BiIn3S6 (P21/m)
functional: r2SCAN+rVV10 and r2SCAN
hole Frohlich coupling: 3.48
hole polaron binding: 90 meV
hole polaron mass: 5.1 m_e
mean longitudinal polar phonon: 25 meV

Ir3Hf/a-HfSiO4
functional: r2SCAN with HSE06 band edges
remark: a learned potential made the glass; doubtful
hole barrier: 4.37 eV

Fe5Co2 (P-1)
functional: r²SCAN
resistivity times mean free path along worst axis: 11.6 ×10⁻¹⁶ Ω m²
spin polarisation of current: 69 %

LaBi2O4Te (P4/mmm, No. 123)
functional: r²SCAN
permittivity at 633 nm (ε1): 4.2
permittivity at 633 nm (ε2): 0.74

V1.5Al0.5O3 (C2/c, No. 15), configurationally random alloy
functional: HSE
calculated band gap: 2.31 eV

SrAuScTe3 (P21/m, No. 11)
functional: r2SCAN+rVV10
volume: 28.8 Å³ per atom

CaNi3(CO3)4 (R32, No. 155)
functional: HSE
electronic permittivity: 3.09
refractive index: 1.76
birefringence: 0.209
reflectance below the gap: 0.076
electronic polarisability: 19.6 Å³ per formula unit

Ti3Rh (Pm-3m, No. 221)
functional: PET-OMat-S (machine-learned potential)
volume: 16.0 Å³ per atom

Ba3SmRu2O9 (P63/mmc, No. 194)
functional: r2SCAN and PBEsol+U
remark: has imaginary modes
static permittivity: 27.1

Y3NbO7 (C2221, No. 20), neutral Y vacancy defect (Vac_Y) (7-fold site), 44 atoms/cell
functional: HSE
calculated gap between filled and empty levels: 1.988 eV
net spin moment of the cell: 3 μB
largest spin moment on one atom: 0.861 μB

Gd2SbO2 (I4/mmm, No. 139)
functional: HSE
energy of formation: -2.76 eV per atom

P-4m2 AlInAs2(112) [zincblende (110)] on P-4m2 InGaP2(100) [zincblende (110)], fit 3
functional: HSE
remark: not checked against measurements
valence offset (film less substrate): 0.29 eV
conduction offset (film less substrate): -0.09 eV

Ca2MoO5 (C2, No. 5), 6 GPa
functional: GGA-PBEsol
remark: without LO-TO splitting
top optical phonon: 814 cm⁻¹

Dy2O2Te(102) [I4/mmm]/InSe(0001) [P-6m2] junction
functional: r2SCAN+rVV10
work of separation: 0.362 J/m²
shortest distance across: 3.24 Å
interface dipole: -0.366 eV

La2Ni4SnAs3 (P-4m2, No. 115)
functional: r²SCAN
mean Bader charge (La): 1.54 e
mean Bader charge (Ni): -0.25 e
mean Bader charge (Sn): 0.13 e
mean Bader charge (As): -0.74 e

Pt2CuAl (Cmmm, No. 65)
functional: GGA-PBEsol
density of states within about 0.2 eV of the Fermi level: 0.299 states/eV per atom
mean Fermi velocity: 7.500 10⁵ m/s
shear modulus (Hill average): 83.48 GPa
Young's modulus (Hill average): 222.3 GPa
energy relative to the P4/mmm structure: 47.15 meV/atom
Poisson's ratio (Hill average): 0.331

Ba2MgAsP (Cmc21), at 300 K
functional: r2SCAN+rVV10
lattice thermal conductivity within one 100 nm grain (a): 2.5 W/(m K)
lattice thermal conductivity within one 100 nm grain (b): 0.97 W/(m K)
lattice thermal conductivity within one 100 nm grain (c): 1.4 W/(m K)

CaY4Bi5 (Immm, No. 71)
functional: r2SCAN+rVV10
absorption of a small sphere in water (400 to 700 nm): 13 μm²/μm³
absorption of a small sphere in water (700 to 1350 nm): 7.4 μm²/μm³

rhombohedral AgBiSe2
functional: HSE06 with spin–orbit coupling
undoped carriers of each sign (300 K): 8.1e+15 per cm³
undoped carriers of each sign (600 K): 1.2e+18 per cm³
undoped carriers of each sign (900 K): 9.3e+18 per cm³

V3Te4Se2 (Cm)
functional: rev-vdW-DF2
calculated band gap: 0.00 eV

chalcopyrite CdSnAs2 (I-42d), +1.6% biaxial strain in the (110) plane
functional: HSE
calculated band gap: 0.18 eV
measured: unstrained CdSnAs2 (chalcopyrite, I-42d): band gap = 0.26 eV (0 K)

V2Pd13 (P-1, No. 2)
functional: r²SCAN
calculated band gap: 0.00 eV

Na3VSe4 (I-42m, No. 121)
functional: r2SCAN+rVV10
volume: 30.0 Å³ per atom

glassy Ge20S27.7Si14Te38.3
functional: HSE
remark: a learned potential made the glass
calculated gap without tail states: 1.722 eV

cubic Be3N2
functional: r²SCAN
energy of formation: -1.22 eV per atom
measured: formation enthalpy = -134.5 kcal/mol (298 K)

CsPtAtO6 (P312, No. 149)
functional: r2SCAN shifted to the HSE06 gap with spin–orbit coupling
refractive index at long wavelengths: 2.27
electronic permittivity: 5.17
refractive index at 589 nm: 3.25
birefringence at long wavelengths: 0.482
birefringence at 589 nm: 1.677
onset of direct absorption at 1 per μm: 2.08 eV

rutile SnO2, 4.5 GPa
functional: HSE
lowest optical phonon at the zone centre (negative if imaginary): 112.6 cm⁻¹

Cd8Zn3ReTe12 (P1, No. 1)
functional: r2SCAN+rVV10
net moment: 0.00 μB per atom

KAuF6 (R-3m, No. 166)
functional: HSE
calculated least direct gap: 4.41 eV
calculated band gap with spin-orbit coupling: 4.34 eV
calculated least direct gap with spin-orbit coupling: 4.35 eV

Hg2CdGeF6 (C2/m, No. 12)
functional: r2SCAN+rVV10
mean Bader basin volume (Hg): 30.6 Å³
mean Bader basin volume (Cd): 16.2 Å³
mean Bader basin volume (Ge): 5.4 Å³
mean Bader basin volume (F): 13.8 Å³

Pb2MoO5 (C2/m, No. 12)
functional: r²SCAN
calculated band gap: 3.11 eV
measured: band gap = 4.25 eV (single crystal, optical absorption edge)

CsFe3(SeO3)2F6 (P-3m1, No. 164)
functional: r2SCAN+U
other spins edge below the valence band top: 0.18 eV
other spins edge above the conduction band bottom: 0.17 eV